DFT results

When Cd₆S₂SeTe₃ [No. 156] is calculated with PET-OMat-S (machine-learned potential), the elastic stiffness c44 is 11.79 GPa, the Hill-averaged Poisson ratio is 0.344, the longitudinal wave velocity of the polycrystalline aggregate is 3.352 km/s, the polycrystalline shear wave velocity is 1.636 km/s and the Debye temperature from elastic constants is 172.9 K.
We ran r2SCAN shifted to the HSE06 gap on Nb2MoO8 [P1] and found that its direct optical absorption onset E_onset at 1 μm⁻¹ is 4.14 eV, its calculated energy difference ΔE (absorption onset minus band gap) is 0.85 eV, its direct optical absorption onset E_onset at 10 μm⁻¹ is 4.57 eV, its 589 nm absorption coefficient due to k-conserving transitions is 0.00 per μm and its theoretical maximum power conversion efficiency of a 0.5 μm thick solar cell from direct absorption is 0.0 %.
We ran r2SCAN+rVV10 on Ba₂SrIn₂As₄ [No. 12] (600 K) and found that its third-order force as a percentage of the second-order force for classical thermal displacements is 29, its 100 × τ_4ph⁻¹/τ_total⁻¹ for heat-carrying modes is 11 and its percentage contribution of tunneling to thermal conductivity is 17.
We ran DFT-LDA on stannite Cu₂HgSiTe₄ and found that its frequency of the lowest Γ-point optical mode (negative values denote imaginary frequencies) is 37.59 cm⁻¹.
When K₂LaNb₅O₁₅ [No. 127] is calculated with r2SCAN meta-GGA, the calculated energy gap is 2.43 eV.
When Cl_O in scheelite HfGeO₄ is calculated with r2SCAN with HSE06 band edges, the luminescence band width at room temperature for capture of a hole by the defect with charge -1 is 0.84 eV.
When Sr3SeS2 [P-3m1] (at 600 K) is calculated with r2SCAN+rVV10, the frequency at 50% cumulative lattice thermal conductivity is 67 cm⁻¹ and the frequency at 90% cumulative lattice thermal conductivity is 122 cm⁻¹.
We ran r2SCAN meta-GGA on Sc₂CrGaC [No. 123] and found that its n(Sc 3d) per atom summed over filled states is 1.8, its occupied Sc 3d band center relative to the Fermi level is -2.19 eV, its n(Cr 3d) per atom summed over filled states is 4.9, its occupied Cr 3d band center relative to the Fermi level is -1.93 eV, its n(Ga 4s) per atom summed over filled states is 1.3 and its occupied Ga 4s band center relative to the Fermi level is -6.41 eV.
We ran r2SCAN meta-GGA on the ScGeO(101) surface [No. 129] (terminated by GeO over Sc) and found that its change in distance of the outermost Ge atoms from the slab midplane on relaxation is -0.02 Å and its change in distance of the outermost O atoms from the slab midplane on relaxation is -0.02 Å.
We ran HSE06 hybrid DFT on Zn(O₂)F₂ [No. 13] and found that its calculated energy gap is 4.82 eV.
We ran r2SCAN meta-GGA on LaGaOS₂ [No. 29] and found that its centre wavenumber of the strongest Raman band is 225 cm⁻¹, its strongest Raman peak area as % of total spectral area is 38, its differential Raman cross section per unit volume of the strongest line is 750 ×10⁻⁹ per cm per sr, its sum of the scattering efficiencies of all Raman lines is 2000 ×10⁻⁹ per cm per sr and its Tr(ε_∞)/3 is 5.41.
When P4/nmm AgLaOS(001) on Fm-3m ScN(100) is calculated with r2SCAN+rVV10 with HSE06 band edges, the ΔE_v (AgLaOS relative to ScN) is -0.27 eV and the ΔE_c (AgLaOS relative to ScN) is 1.20 eV.
When SrInSn [No. 194] is calculated with r2SCAN meta-GGA, the G is 24.6 GPa, the Young's modulus E is 60.6 GPa, the Poisson's ratio is 0.23, the ρ is 5.63 g/cm³, the inverse volume compressibility is 35.7 GPa and the universal anisotropy is 0.46.
We ran PBEsol+DMFT on NiAgF₂ [No. 166] and found that its largest long-lived d-shell local moment in the paramagnetic state is 1.938 μ_B and its maximum short-time (τ = 0) d-shell moment is 1.954 μ_B.
We ran DFT (PBEsol) on A-La₂O₃ (uniaxial [11̄00] strain of +1%) (remark: without LO-TO splitting) and found that its ω_max(Γ) is 438 cm⁻¹. Experiment gives unstrained La2O3 (P-3m1) a highest zone-centre phonon of 408 cm⁻¹ (single crystal, Raman spectroscopy).
When Na2AgCl3 [Immm] (-1% biaxial strain in the (001) plane) is calculated with PBEsol+D3(BJ) (remark: without LO-TO splitting), the ω_max(Γ) is 250 cm⁻¹.